Task: give the experimental result for Fe3GaTe2 (hexagonal layered van der Waals, P63/mmc, 12 atoms per cell, single crystal, single-crystal XRD).
Answer: unit cell volume 232.7 Å³, or 19.39 Å³ per atom

Q: What unit cell volume has been measured for H3C4NF2 (Pbca, Z = 8, 120 K, diffraction)?
A: 831.6 Å³, or 10.40 Å³ per atom.

Q: What unit cell volume has been measured for MnZn3 (L1_2, Pm-3m, Z = 1, alpha, stable below 320 C)?
A: 57.07 Å³, or 14.27 Å³ per atom.

Q: What unit cell volume has been measured for UCoGe (orthorhombic TiNiSi type, Pnma, 12 atoms per cell, 300 K, Pnma setting, powder X-ray diffraction)?
A: 207.9 Å³, or 17.33 Å³ per atom.

Q: What unit cell volume has been measured for NaNbS2 (P63/mmc, Z = 2, diffraction)?
A: 142.5 Å³, or 17.81 Å³ per atom.

Task: give the experimental result for BiClO (P4/nmm, 6 atoms per cell, diffraction).
Answer: unit cell volume 111.5 Å³, or 18.59 Å³ per atom

Q: What unit cell volume has been measured for GdSi2 (α-ThSi2 type, I41/amd, 12 atoms per cell)?
A: 228.8 Å³, or 19.07 Å³ per atom.

Task: give the experimental result for CeSbRh (Pnma, 12 atoms per cell, 293 K, diffraction).
Answer: unit cell volume 270.4 Å³, or 22.53 Å³ per atom

Q: What unit cell volume has been measured for CoO (NaCl type, Fm-3m, 8 atoms per cell, 298 K)?
A: 77.53 Å³, or 9.69 Å³ per atom.

Task: give the experimental result for EuNi9Ge4 (CeNi8.5Si4.5 type, I4/mcm, 56 atoms per cell).
Answer: unit cell volume 746.7 Å³, or 13.33 Å³ per atom

Q: What unit cell volume has been measured for MoBe2 (C14, P63/mmc, 12 atoms per cell)?
A: 124.5 Å³, or 10.37 Å³ per atom.

Q: What unit cell volume has been measured for IrGe1.5S1.5 (alloy, rhombohedral, R-3, hexagonal axes, 96 atoms per cell, hexagonal setting)?
A: 1717 Å³, or 17.88 Å³ per atom.